At the GAM level, delta-GaSe (P63mc) (+3% [1-100]/[11-20] shear strain) shows a hole mass (harmonic mean over directions) of 0.278 m_e. In the lab, GaSe (P63mc) shows a hole mass of 1.33 m_e (film, 2 layers, in the basal plane, room-temperature ARPES). According to r²SCAN+U, LiAc3Mn2O9 (P-3m1) has a mean Bader charge (Li) of 0.90 e, a mean Bader charge (Mn) of 1.96 e, a mean Bader charge (Ac) of 2.29 e and a mean Bader charge (O) of -1.30 e. According to r²SCAN+rVV10, BaPtAuSb2 (P21/m) has a volume of 24.9 Å³ per atom. According to DFT (r2SCAN), NiCu2Sn4 (C2/m) (+2% uniaxial strain along [001], other dimensions held) has a mean distance to the nearest neighbour of 2.601 Å, a shortest distance from Ni to its first shell of neighbours of 2.556 Å and a longest distance from Ni to its first shell of neighbours of 2.832 Å. At the DFT (r2SCAN) level, Ti5Cr (Cmmm) shows a theoretical band gap of 0.00 eV. According to PBEsol+DMFT, FePt3Ni12 (P4/mmm) (pressure: 8 GPa) has a largest lasting moment of a d shell in the paramagnet of 2.515 μB and a largest instantaneous moment of a d shell of 2.738 μB. According to DFT (r2SCAN), CrPd14Ga (P4/mmm) has a formation energy of -0.16 eV per atom. At the PBE0 level, N on the O site complexed with a Li interstitial (N(O)–Li(i)) in monoclinic HfO2 (P21/c) (remark: some electrons of N_O–Li_i(-2) may be the host's own) shows a transition level above valence band (0/-2) of 6.03 eV. According to hybrid DFT (HSE06), Cl on S's site in SrS2 (I4/mcm) has a transition level above valence band (+1/-1) of 0.71 eV and a transition level below conduction band (+1/-1) of 1.64 eV. At the hybrid DFT (HSE06) level, CsAgCl3 (I4/mmm) shows a theoretical band gap of 0.00 eV. At the r²SCAN+D4 level, LaZrRh (P4/nmm) shows a volume of 24.5 Å³ per atom. According to r²SCAN+rVV10, C4H4O2 (P21) has an energy above hull of 358 meV/atom, a cohesive energy of 4.87 eV/atom and a density of 1.46 g/cm³. At the DFT (r2SCAN) level, AcHS (P63/mmc) (at 600 K) shows a lattice thermal conductivity of 3.7 W/(m K), an isotopically pure lattice thermal conductivity of 3.7 W/(m K), a lattice thermal conductivity in 100 nm grains of 2.7 W/(m K), a lattice thermal diffusivity of 2.0 mm²/s, an isochoric heat capacity of 1.80 MJ/(m³ K) and a heat capacity weighted anharmonic linewidth percent of frequency of 3.5. According to DFT (r2SCAN), Ni2H (Pnnm) has a density of 8.53 g/cm³, an energy above competing phases of 55 meV/atom, a cohesive energy of 3.84 eV/atom and a states at Fermi level of 1.25 per eV per atom. At the r²SCAN+rVV10 level, Rb3Ac2USe6 (C2/m) shows an energy above hull of 7 meV/atom, a cohesive energy of 4.63 eV/atom, a density of 5.66 g/cm³ and a formation energy with spin-orbit coupling of -1.913 eV/atom. According to r²SCAN+rVV10, amorphous Y83Si17 oxynitride with 43% N (remark: a learned potential made the glass; this method failed its lab check; its conductivities tend to be low) has a Allen-Feldman thermal conductivity (600 K) of 0.965 W/(m K).